Computed values

BeZnS2 (space group P-4m2) / SCAN / elastic Debye temperature: 493.5 K
BaMn(CO3)2 (space group R-3c) / r2SCAN / shear modulus: 23 GPa / Young's modulus: 63 GPa
marcasite-type FeSe2 (space group Pnnm) / PBEsol / shear modulus (Hill average): 102.9 GPa / Young's modulus (Hill average): 247.6 GPa / highest zone-centre vibration of the computed cell: 326.7 cm⁻¹ / Poisson's ratio (Hill average): 0.203 / longitudinal speed of sound in a polycrystal: 6.096 km/s / transverse speed of sound in a polycrystal: 3.720 km/s
wurtzite InN (space group P63mc), at 6 GPa / PET-OMAD-S (machine-learned potential) (remark: without LO-TO splitting) / top optical phonon: 591 cm⁻¹ [expt.: InN (F-43m): highest zone-centre phonon 457 cm⁻¹ (film, Raman scattering)]
PbAlS2F (space group P4/mmm), point defect Pb_{S} (q = 0), supercell size: 30 atoms / PBEsol (remark: doubtful: the moment doesn't fit the electron count, so bands are partly filled on this k-mesh) / net spin moment of the cell: 0.518 μB / largest spin moment on one atom: 0.071 μB
LiZn2 (space group I4_1/amd) / r2SCAN / net moment: 0.00 μB per atom
RbTlPb2F6 (space group P4mm) / HSEsol / calculated least direct gap: 3.54 eV / density: 6.95 g/cm³
ordered Hf0.75Zr0.25O2 (space group Amm2), +1% uniaxial strain parallel to [001] / PBEsol / mean electronic relative permittivity: 5.229 / long-wavelength refractive index (mean over directions): 2.287
ScICl4 (space group C2/c) / r2SCAN+rVV10 / volume: 30.1 Å³ per atom
cubic CdF2, at 3 gigapascals / PET-OMAD-S+D3(BJ) (machine-learned potential) / mean lattice thermal conductivity at 300 K: 5.894 W/(m K) / mean lattice thermal conductivity at 300 K with a single isotope of each element: 5.920 W/(m K) [expt.: CdF2 (Fm-3m) at ambient pressure: thermal conductivity 4.3 W/(m K) (300 K)]
GaAs with 25% AlAs, doped with 10^18.6 cm⁻³ Mg and 10^17.55 cm⁻³ Te, grown at 400 °C with anion share 1 and 10^−1 bar of hydrogen, annealed at 400 °C / VASP (PBEsol) / log10 of the holes per cm³: 18.56 / log10 of the compensating charge per cm³: 17.23 / log10 of the solubility per cm³: 16.49 / supersaturation: 0.124 eV
GaAl2P2As (space group P3m1) / HSE06 / calculated band gap: 1.86 eV
Gd(OH)2Br (space group P2_1/m) / r2SCAN+rVV10 / density: 5.93 g/cm³ / energy above competing phases: -43 meV/atom / cohesive energy: 4.89 eV/atom
Na3CoO4 (space group P-1) / r2SCAN / volume: 13.1 Å³ per atom
CdSb2O4 (space group P2/m) / r2SCAN+D4 / calculated band gap: 2.71 eV
SnSe (space group P21/m) / vdW-DF-cx / volume: 26.0 Å³ per atom [expt.: SnSe (Fm-3m): volume 27.27 Å³/atom (diffraction)]
W2MoC3 (space group P-62m) / r2SCAN / energy of formation: -0.17 eV per atom
LiAgI2 (space group Pna2_1) / r2SCAN+rVV10 / density: 4.61 g/cm³ / cohesive energy: 2.73 eV/atom
UTa2N2 (space group R-3m) / r2SCAN / energy of formation: -1.23 eV per atom
tetragonal AgI (space group P4/nmm) / r2SCAN+rVV10 / density: 6.27 g/cm³ / cohesive energy: 2.58 eV/atom [expt.: AgI (phase not stated): cohesive energy 109 kcal/mol; AgI (β, wurtzite, P63mc): density 5.67 g/cm³]
rocksalt BaS, under biaxial strain of +1.5% in the (111) plane, other dimensions fixed / PBE / hole mass (harmonic mean over directions): 0.547 m_e / energy relative to the unstrained cell: 4.380 meV/atom / mean in-plane stress, positive in tension: 1.329 GPa
MgCoNi6H2 (space group Fm-3m) / r2SCAN / net moment: 0.45 μB per atom
MgBeO2 (space group Pna21) / HSE06 / net moment: 0.00 μB per atom
Nb4ReOs3 (space group Im-3m) / PBE / net moment: 0.00 μB per atom